Calculated properties

[r2SCAN meta-GGA] Cu3SeS2 (space group P-3m1): net magnetic moment μ = 0.00 μ_B/atom
[r2SCAN meta-GGA] hexagonal LaIr₃AuB (space group P6/mmm): V/N = 16.5 Å³/atom
[r2SCAN meta-GGA] rhombohedral La₂YMg₉ (space group R-3m): average QTAIM atomic volume of La = 31.4 Å³, average QTAIM atomic volume of Y = 24.8 Å³, average QTAIM atomic volume of Mg = 24.6 Å³
[DFT-LDA] rhombohedral PtNi (space group R-3m), spins ferromagnetic: electronic density of states near the Fermi level (within about 0.4 eV) = 1.515 states/eV per atom, degree of spin polarisation around E_F = -40.25 %, largest atomic spin magnetic moment = 0.652 μ_B; vs expt.: Ni0.5Pt0.5 (alloy, Fm-3m): ordered moment = 0.28 μB (for Ni, magnetic diffuse neutron scattering)
[r2SCAN+U shifted to the HSE06 gap] monoclinic Hg₄NiF₁₀ (space group C2/m): index of refraction along b at a wavelength of 589 nm = 1.78, refractive index for 589 nm light polarised at an angle of 36° to the a-axis = 1.81, n at 589 nm along the indicatrix axis 47° from the crystallographic c axis = 1.83
[r2SCAN+U] SrMgCo2F8 (space group P2/m): energy above the convex hull = 79 meV/atom, volumetric mass density = 4.05 g cm⁻³
[r2SCAN+rVV10] a-As₂₉Ge₃₂Se₃₉ (remark: a learned potential made the glass): optical dielectric constant = 10.7, ε(0) = 15.7
[r2SCAN+U] cubic Sr₂CoTaO₆ (space group Fm-3m): modulus of rigidity = 121 GPa, modulus of elasticity = 300 GPa, Poisson coefficient = 0.24, volumetric mass density = 7.23 g cm⁻³, bulk modulus (K) = 191 GPa, Ranganathan–Ostoja-Starzewski anisotropy index = 0.04
[r2SCAN meta-GGA] full-Heusler Co₂FeAl: modulus of rigidity = 120 GPa, modulus of elasticity = 302 GPa
[r2SCAN meta-GGA] triclinic SrY₂Si₃O₁₀ (space group P-1): maximum polar LO phonon wavenumber = 1094 cm⁻¹
[r2SCAN meta-GGA] Ni5Rh2Pt2 (space group C2/m): magnetic moment at the Rh site = 0.91 μ_B, magnetic moment at the Pt site = 0.40 μ_B
[r2SCAN+U] orthorhombic MoPO₄ (space group Cmcm), at 300 K: frequency below which phonons contribute 50% of κ_L = 73 cm⁻¹, frequency below which phonons contribute 90% of κ_L = 174 cm⁻¹
[r2SCAN+rVV10 shifted to the HSE06 gap] rhombohedral Rb₃NpSb₃Se₈ (space group R-3m): computed optical absorption onset relative to E_g = 0.47 eV, energy at which direct absorption first reaches 10 per micrometre = 2.66 eV, linear absorption coefficient (direct transitions, 589 nm) = 1.9 per μm, photovoltaic efficiency limit of a 0.5 μm film from direct optical transitions = 16.8 %
[r2SCAN meta-GGA] tetragonal RhAl₈ (space group I4/mmm): absorptive part of the interband relative permittivity at 3 eV = 17, absorptive part of the interband relative permittivity at 5 eV = 5.9
[r2SCAN+rVV10] CaMg₂N₂(10-11) with a ScAl₃(110) overlayer: shortest nearest-neighbour distance across the interface = 1.84 angstrom, interface dipole potential step ΔV = 2.50 eV
[HSE03] InAl3N4 (space group P3m1), at 16 GPa: computed electronic band gap = 2.52 eV
[r2SCAN+U] tetragonal Sr₂CoHfO₆ (space group P4/mmm): first-neighbor distance r(Co–O) = 1.80 angstrom, first-neighbor distance r(Hf–O) = 2.03 angstrom, first-neighbor distance r(Sr–O) = 2.68 angstrom
[HSE06 hybrid DFT] InAl7As5P3 (space group R3m): computed electronic band gap = 1.36 eV
[r2SCAN+rVV10] monoclinic C₇H₁₃BF₃N (space group P2₁/m): m*_DOS (electrons) = 0.86 m_0, effective conduction band density of states (300 K) = 2e+19 per cm³, energy distance from the lowest conduction band to the next = 0.54 eV, hole effective mass m_h* = 8.6 m_0, effective hole mass for density of states calculations = 13 m_0, effective density of states in the valence band at 300 K = 1.2e+21 per cm³
[r2SCAN meta-GGA] trigonal PdAuP₂ (space group P-3m1), at 2 GPa: elastic constant C44 = -12.73 GPa
[HISS] InGa3Sb4 (space group R3m): computed minimum direct band gap = 0.625 eV; vs expt.: Ga0.75In0.25Sb (alloy, F-43m): band gap = 0.5 eV (polycrystal, 300 K, electrical and optical)
[r2SCAN meta-GGA] monoclinic Ta₃Nb₂W₄ (space group C2/m): 5d orbital population per Ta atom (occupied states) = 4.0, occupied Ta 5d band center relative to the Fermi level = -2.03 eV, 4d orbital population per Nb atom (occupied states) = 4.3, occupied Nb 4d band center relative to the Fermi level = -1.81 eV, 5d orbital population per W atom (occupied states) = 5.0, occupied W 5d band center relative to the Fermi level = -2.23 eV
[r2SCAN meta-GGA] tetragonal Ti₃VMn₂ (space group P4/mmm): V-site V_zz = 1.61 ×10²¹ V/m², V-site field-gradient asymmetry parameter = 0.00, unsigned quadrupole coupling constant (QCC) of V = 2.02 MHz, max. NQR freq. (V) = 0.434 MHz, Mn-site V_zz = -1.43 ×10²¹ V/m², Mn-site field-gradient asymmetry parameter = 0.00
[r2SCAN meta-GGA] rhombohedral ordered MnS₀.₂₅Te₀.₇₅ (space group R3m) (remark: not the ground state): V/N = 29.7 Å³/atom
[r2SCAN+D3(BJ)] orthorhombic MnIrO₄ (space group Pmc2₁) (remark: doubtful: differences from other cells or methods may come from unequal k-meshes, smearings or other settings): degree of spin polarisation around E_F = 58.74 %
[r2SCAN meta-GGA] ZrAl3 (space group Pmmn): N(E_F) = 0.30 per eV per atom
[r2SCAN meta-GGA] tetragonal NiPd₆Cu (space group P4/mmm): μ_0M_s = 0.26 T
[r2SCAN shifted to the HSE06 gap] Sr3CaRe2N6 (space group P-3m1): energy at which direct absorption first reaches 1 per micrometre = 3.20 eV, computed optical absorption onset relative to E_g = 0.38 eV, energy at which direct absorption first reaches 10 per micrometre = 3.94 eV, linear absorption coefficient (direct transitions, 589 nm) = 0.00 per μm, photovoltaic efficiency limit of a 0.5 μm film from direct optical transitions = 3.9 %
[r2SCAN+rVV10] Ti₂AlC(0001) with a PtCoO₂(0001) overlayer: work of separation = 7.62 J/m², shortest nearest-neighbour distance across the interface = 2.37 angstrom, Φ(PtCoO₂) − Φ(Ti₂AlC) = 0.89 eV
[HSE06 hybrid DFT] tetragonal trilithium niobate (space group I4/mmm): V/N = 8.9 Å³/atom; vs expt.: Li3NbO4 (C2/m): volume = 9.48 Å³/atom (300 K, diffraction)
[GW (G0W0@r2SCAN)] orthorhombic strontium dihydroxide (space group Pnma): computed E_g (direct) = 7.49 eV, renormalisation factor Z at the valence-band maximum = 0.79, quasiparticle residue at the bottom of the conduction band = 0.87, computed band gap with SOC = 7.33 eV, computed smallest direct gap including spin–orbit coupling (SOC) = 7.48 eV
[r2SCAN meta-GGA] monoclinic Sr₈IrGa₂ (space group C2/m): Ga-site V_zz = -4.64 ×10²¹ V/m², Ga-site field-gradient asymmetry parameter = 0.98, unsigned quadrupole coupling constant (QCC) of Ga = 19.2 MHz, max. NQR freq. (Ga) = 11.0 MHz